Experiment gives NiAl (B2 (CsCl type), Pm-3m) a linear thermal expansion coefficient of 15.1 10⁻⁶/K. Experiment gives NiAl (Pm-3m) a heat capacity of 45.9 J/(mol K) (300 K). Experiment gives NiAl (cubic, Pm-3m) a standard entropy of 54.1 J/(mol K) (298 K). PET-OMAD-S (machine-learned potential) predicts that rhombohedral nickel monoaluminide (NiAl) (R-3m) has a coefficient of linear expansion at room temperature averaged over the three principal axes of 14.24 ppm/°C, a Grüneisen parameter at room temperature of 2.100, an isobaric heat capacity Cp at room temperature of 45.94 J/(mol K) and a 298.15 K entropy of 53.68 J/(mol K).
PET-OMAD, harmonic (on a structure that the potential relaxed and DFT didn't) predicts that tetragonal NaInSnTe₄ (I-4) (element: In) has a MLIP ratio of the top to the bottom of the first phonon gap (1 if gapless) of 1.22, a zero-point energy from a machine-learned potential of 19.2 meV per atom, a MLIP vibrational entropy S_vib at 298 K of 340.2 J/(mol K), a harmonic heat capacity at 298 K by a learned potential of 170.1 J/(mol K) and a centroid of the In partial VDOS from a machine-learned force field (MLFF) of 108 cm-1.
As measured, CaCO3 (R-3c) has a standard entropy of 91.7 J/(mol K) (298.15 K, evaluated compilation) and a heat capacity of 81 J/(mol K) (293 K). PET-OMAD, harmonic (on a structure that the potential relaxed and DFT didn't) predicts that rhombohedral calcium carbonate (CaCO₃) (R32) has a MLIP ratio of the top to the bottom of the first phonon gap (1 if gapless) of 1.88, a zero-point energy from a machine-learned potential of 97.9 meV per atom, a MLIP vibrational entropy S_vib at 298 K of 97.0 J/(mol K) and a harmonic heat capacity at 298 K by a learned potential of 80.5 J/(mol K).
PET-OMat, quasi-harmonic to first order, at constant pressure (on a structure that the potential relaxed and DFT didn't) gives triclinic CuCoMn₂O₆ (P1) a Cp at room temperature (MLIP) of 198 J/(mol K).
Measurements on YH2 (Fm-3m) find a heat capacity of 8.243 cal/(mol K) (298 K). PBEsol, quasi-harmonic to first order, at constant pressure predicts that delta-yttrium dihydride (YH2) has a Cp at room temperature (PBEsol) of 34.5 J/(mol K).
When GeO2 (amorphous) is measured, the heat capacity is 52 J/(mol K) (293 K). When GeO2 (crII, P42/mnm) is measured, the standard entropy is 39.71 J/(mol K) (298.15 K). PBEsol, harmonic predicts that trigonal germanium oxide (GeO₂) (P-31m) has an upper bound over lower bound of the lowest phononic bandgap from DFT-PBEsol (taken as 1 without a gap) of 1, an E_ZPE from PBEsol phonons of 79.6 meV per atom, a S_vib (298 K, PBEsol) of 42.3 J/(mol K) and a harmonic Cv(298 K) from PBEsol of 52.2 J/(mol K).
PBEsol, quasi-harmonic to first order, at constant pressure, with the electrons' part, if any predicts that Nowotny–Juza LiCdP has a Cp at room temperature (PBEsol) of 69.3 J/(mol K).
PBEsol predicts that cubic TaNb₃C₄ (Pm-3m) has a coefficient of linear expansion at room temperature averaged over the three principal axes of 5.310 ppm/°C, a Grüneisen parameter at room temperature of 1.877, an isobaric heat capacity Cp at room temperature of 148.80 J/(mol K) and a 298.15 K entropy of 142.32 J/(mol K).
PBEsol predicts that tetragonal Ti₂HfC₃ (I4/mmm) has a minimum optical phonon frequency ω_min at the Γ point (imaginary modes negative) of 180.0 cm-1, a coefficient of linear expansion at room temperature averaged over the three principal axes of 5.724 ppm/°C, a Grüneisen parameter at room temperature of 1.587, an isobaric heat capacity Cp at room temperature of 108.84 J/(mol K) and a 298.15 K entropy of 92.52 J/(mol K).
r²SCAN, harmonic, at constant volume predicts that monoclinic Na₂ZnNiO₄ (P2/c) has a harmonic vibrational heat capacity at 298 K calculated with r2SCAN of 156.0 J/(mol K).
In the lab, CsF (Fm-3m) shows a volume of 27.11 Å³/atom (diffraction) and a standard entropy of 92.8 J/(mol K) (298.15 K, evaluated compilation). PET-MAD, anharmonic (SCPH), at 300 K (on a structure that the potential relaxed and DFT didn't) predicts that CsF (Fm-3m) (temperature: 300) has a SCPH atomic volume at room temperature using a machine learning interatomic potential of 28.05 Å³ per atom and a vibrational entropy at 300 K by SCPH in a learned potential of 91.2 J/(mol K).
PBEsol, quasi-harmonic to first order, at constant pressure, with the electrons' part, if any predicts that monoclinic LaPd₂Al₃ (C2/m) has a Cp at room temperature (PBEsol) of 144.0 J/(mol K).